formula, space group, case, method, surface ionization potential [eV], observed
orthorhombic Ba4TeSe2S, Imma, "(001)-oriented surface, terminated by Ba2SeS over Ba2TeSe, from the bulk band edges", r2SCAN+rVV10, 4.20, -
zincblende CuBr, -, (110)-oriented surface, r2SCAN+rVV10, 5.22, -
monoclinic Y2NiAlO6, P21/c, "(001)-oriented surface, terminated by half a plane of O over Y2O2, from the bulk band edges", HSE06, 6.95, -
tetragonal Ni2W(CN)8, I4/mcm, "(211)-oriented surface, terminated by C over N, C and C, from the bulk band edges", r²SCAN, 5.96, -
monoclinic YAgS2, C2/m, "(110)-oriented surface, 11.5 Å film", r²SCAN, 5.65, -
beta-SnSe, Cmcm, "(010)-oriented surface, terminated by Sn over Se, from the bulk band edges", r2SCAN+rVV10, 4.30, "SnSe (orthorhombic (GeS-type, Pnma)): surface ionisation energy = 4.92 eV ((100) face, XPS secondary cut-off)"
Ga2MoO6, P42/mnm, (110) surface, r²SCAN, 7.65, -
Ba6Ni3Sc2IrO18, R-3m, (01-12) surface, r2SCAN+U, 4.06, -
ZnSiAs2, P-4m2, (112) surface, r²SCAN, 5.16, -
monoclinic Ca3V2O8, C2/m, "(201)-oriented surface, terminated by O over 2 O, from the bulk band edges", HSE06, 7.97, -
tetragonal LaY(AsO4)2, I-4, "(112)-oriented surface, terminated by O over O, from the bulk band edges", r²SCAN, 7.79, -
NaVO3, R-3, (10-11) surface, r2SCAN+rVV10, 6.34, -